First-principles data

ordered Zr3In0.75Ga0.25 (space group P4/mmm)
functional: r²SCAN
energy above hull: 14 meV/atom
cohesive energy: 5.20 eV/atom
states at Fermi level: 0.70 per eV per atom
unenhanced Sommerfeld coefficient: 6.60 mJ/(mol K²)
density: 7.18 g/cm³

non-crystalline Ge–Sb–Te (8 at.% Ge, 39 at.% Sb and 53 at.% Te)
functional: r2SCAN+rVV10
remark: a learned potential made the glass
vibrational entropy at 300 K: 5.98 k_B per atom
zero-point energy: 17.5 meV/atom

niobium diboride (NbB2) (space group I41/amd)
functional: r²SCAN
energy above hull: 19 meV/atom
cohesive energy: 7.01 eV/atom
states at Fermi level: 0.33 per eV per atom
unenhanced Sommerfeld coefficient: 2.37 mJ/(mol K²)
density: 6.88 g/cm³
experiment: NbB2 (P6/mmm): Sommerfeld coefficient = 2.22 mJ/(mol K²) (roughly, below 10 K, by relaxation calorimetry, on a polycrystal); NbB2 (hexagonal, P6/mmm): cohesive energy = 7.05 eV per atom (atomization energy from thermochemical data at 298 K), density = 7000 kg/m³

amorphous Si92Mg8 oxide
functional: r2SCAN+rVV10
remark: a learned potential made the glass; the cells have voids
vibrational entropy at 300 K: 1.70 k_B per atom
zero-point energy: 103 meV/atom

NbNi9As2 (niobium nickel arsenide) (space group P4/mmm)
functional: r²SCAN
energy above hull: 65 meV/atom
cohesive energy: 4.66 eV/atom
states at Fermi level: 0.47 per eV per atom
unenhanced Sommerfeld coefficient: 13.3 mJ/(mol K²)
density: 9.24 g/cm³

Hf3Ge (hafnium germanide) (space group P42/n)
functional: r²SCAN
energy above hull: 19 meV/atom
cohesive energy: 6.26 eV/atom
states at Fermi level: 0.76 per eV per atom
unenhanced Sommerfeld coefficient: 7.16 mJ/(mol K²)
density: 12.47 g/cm³
formation energy with spin-orbit coupling: -0.520 eV/atom

Ba10MnRu4O20 (barium manganese ruthenium oxide) (space group I4/mmm)
functional: r2SCAN+U
energy above hull: 14 meV/atom
states at Fermi level: 0.32 per eV per atom
unenhanced Sommerfeld coefficient: 25.9 mJ/(mol K²)
density: 6.69 g/cm³

CaMg4Ag (space group Pmma)
functional: r²SCAN
energy above hull: 18 meV/atom
cohesive energy: 2.10 eV/atom
states at Fermi level: 0.44 per eV per atom
unenhanced Sommerfeld coefficient: 6.18 mJ/(mol K²)
density: 2.77 g/cm³

Y2TaO5 (yttrium tantalum oxide) (space group P-1)
functional: PET-MAD, harmonic, at constant volume, on a structure that the potential relaxed and DFT didn't
harmonic heat capacity at 298 K by a learned potential: 156.8 J/(mol K)

La2TeI2 (space group R-3m)
functional: r2SCAN+rVV10, harmonic, at constant volume
harmonic heat capacity at 298 K by r2SCAN: 122.0 J/(mol K)

intermetallic NbCrNi6 (space group Pmm2)
functional: r²SCAN
energy above hull: 23 meV/atom
cohesive energy: 4.85 eV/atom
states at Fermi level: 0.69 per eV per atom
unenhanced Sommerfeld coefficient: 13.04 mJ/(mol K²)
density: 8.96 g/cm³

HfNi4P2 (space group P42/mnm), (001) surface, 3.5 Å film
functional: PBEsol+DMFT
electronic heat capacity coefficient γ: 21.301 mJ/(mol K²)

YAu4Ge2 (yttrium gold germanide) (space group Cmmm)
functional: r²SCAN
energy above hull: 85 meV/atom
cohesive energy: 4.01 eV/atom
states at Fermi level: 0.28 per eV per atom
unenhanced Sommerfeld coefficient: 4.62 mJ/(mol K²)
density: 12.58 g/cm³
formation energy with spin-orbit coupling: -0.365 eV/atom

intermetallic La3Pd2Sn2 (space group Pbcm)
functional: r²SCAN
energy above hull: 9 meV/atom
cohesive energy: 4.73 eV/atom
states at Fermi level: 0.47 per eV per atom
unenhanced Sommerfeld coefficient: 7.77 mJ/(mol K²)
density: 7.74 g/cm³
formation energy with spin-orbit coupling: -0.943 eV/atom

intermetallic VFeNi6 (space group P4/mmm)
functional: r²SCAN
energy above hull: 29 meV/atom
cohesive energy: 4.80 eV/atom
states at Fermi level: 0.37 per eV per atom
unenhanced Sommerfeld coefficient: 7.04 mJ/(mol K²)
density: 8.78 g/cm³

non-crystalline Ti0.49Ta0.23Ge0.2Nb0.08Ox
functional: r2SCAN+rVV10
remark: a learned potential made the glass
vibrational entropy at 300 K: 2.25 k_B per atom
zero-point energy: 74.6 meV/atom